{"compound": "CoGa2Pr", "space_group": "Cmmm", "method": "r²SCAN+DMFT at 600 K with a fixed double counting, paramagnetic", "remark": "4f levels left out; 4f moments left out", "paramagnet's gap by DMFT [eV]": 0.0, "mass enhancement by DMFT": 1.23, "electronic heat capacity coefficient γ by DMFT, per formula unit [mJ/(mol K²)]": 10.0, "largest instantaneous local moment along one axis by DMFT [μB]": 1.44, "paramagnet's largest lasting local moment along one axis by DMFT [μB]": 0.21}
{"compound": "Pnna GeAsSe(001) on Ia-3 Tm2O3(110)", "method": "r²SCAN+rVV10 with HSE06 band edges", "remark": "4f levels left out", "valence offset (film less substrate) [eV]": 0.379, "conduction offset (film less substrate) [eV]": -2.99}
{"compound": "Rb2SnW3O12", "space_group": "C2", "method": "DFT-r2SCAN", "electrons per atom (filled shells, W 5d)": 3.1, "band centre from the valence band top (filled shells, W 5d) [eV]": -4.02, "electrons per atom (filled shells, O 2p)": 4.9, "band centre from the valence band top (filled shells, O 2p) [eV]": -2.18}
{"compound": "O4TiZr", "space_group": "P-421m", "system": "-1% uniaxial strain along [001]", "method": "RS-DDH", "theoretical smallest direct gap [eV]": 4.017, "observed": "unstrained O4TiZr (alloy, Pbcn): band gap 3.65 eV (diffuse reflectance at room temperature)"}
{"compound": "β-Ga2O3", "space_group": "C2/m", "system": "nitrogen in an interstitial position, in the growth that favours it most", "method": "r²SCAN with HSE06 band edges", "remark": "further charges may be stable", "formation energy with Fermi level in mid gap [eV]": 5.64}
{"compound": "Mn3Rb2S4", "space_group": "Ibam", "system": "at 300 K", "method": "r²SCAN+rVV10", "frequency below which heat is carried in 100 nm grains (50%) [cm-1]": 53, "frequency below which heat is carried in 100 nm grains (90%) [cm-1]": 137}
{"compound": "RbYS2(0001) on a Zn3Mo2O9(001) substrate", "method": "r²SCAN+rVV10", "work of separation [J/m²]": 0.301, "shortest distance across [Å]": 2.99, "interface dipole [eV]": -3.28}
{"compound": "In2AsP", "space_group": "P-4m2", "system": "As on In's site", "method": "r²SCAN+rVV10 with HSE06 band edges", "remark": "further charges may be stable", "transition level above valence band (+2/+1) [eV]": 0.32, "transition level below conduction band (+2/+1) [eV]": 0.56, "transition level above valence band (+1/0) [eV]": 0.67, "transition level below conduction band (+1/0) [eV]": 0.21}
{"compound": "Ge3V5", "space_group": "I4/mcm", "method": "MACE-MPA-0 (a learned potential that was trained on PBE), at its own relaxed structure and not DFT's", "energy of formation [eV per atom]": -0.4, "observed": "formation enthalpy -331.8 kJ/mol (tetragonal, 298 K)"}
{"compound": "BaGa2GeSe6", "space_group": "P1", "system": "at 300 K", "method": "r²SCAN+rVV10", "lattice thermal conductivity within one 100 nm grain (a) [W/(m K)]": 0.66, "lattice thermal conductivity within one 100 nm grain (b) [W/(m K)]": 0.68, "lattice thermal conductivity within one 100 nm grain (c) [W/(m K)]": 0.63}
{"compound": "half-Heusler MgNiSb", "method": "DFT-r2SCAN", "phonon energy below which half of the resistivity at 77 K lies [meV]": 17}
{"compound": "AlO8RbS2", "space_group": "P-3m1", "system": "electrons as charge carriers", "method": "HSE06+SOC", "highest power factor over relaxation time (300 K) [×10¹⁰ W/(m K² s)]": 3.0, "highest power factor over relaxation time (600 K) [×10¹⁰ W/(m K² s)]": 8.4, "highest power factor over relaxation time (900 K) [×10¹⁰ W/(m K² s)]": 15}
{"compound": "tetragonal BiOCl", "space_group": "P4/nmm", "system": "O vacancy", "method": "DD-RSH-CAM", "remark": "further charges may be stable", "transition level above valence band (+2/0) [eV]": 2.83, "transition level below conduction band (+2/0) [eV]": 1.23}
{"compound": "Cl2HfI4Rb2", "space_group": "C2/m", "method": "DFT-PBEsol", "energy of formation [eV per atom]": -1.6}
{"compound": "NiSn3Sr2", "space_group": "Fmmm", "method": "DFT-r2SCAN", "colour CIELAB (L*)": 71, "colour CIELAB (a*)": 0.00, "colour CIELAB (b*)": -1, "colour CIELAB (C*)": 1}
{"compound": "Lu2MoO6", "space_group": "C2/c", "method": "DFT-r2SCAN", "elastic constant (C46) [GPa]": 10.5}